Compound, Space group, lab value, Functional, Remark, Highest zone-center phonon frequency [cm⁻¹]
Ni3Si, Pm-3m, -, PBEsol, without LO-TO splitting, 337
HgZnS₂, "P6₃mc, #186", -, PET-OMat-S (machine-learned potential), without LO-TO splitting, 312
TiCuAl₂, "P4/mmm, #123", -, r2SCAN, without LO-TO splitting, 388
2H-zinc sulphide, -, "ZnS (F-43m): highest zone-centre phonon 277.5 cm⁻¹ (16 K, Raman scattering)", PBEsol, without LO-TO splitting, 337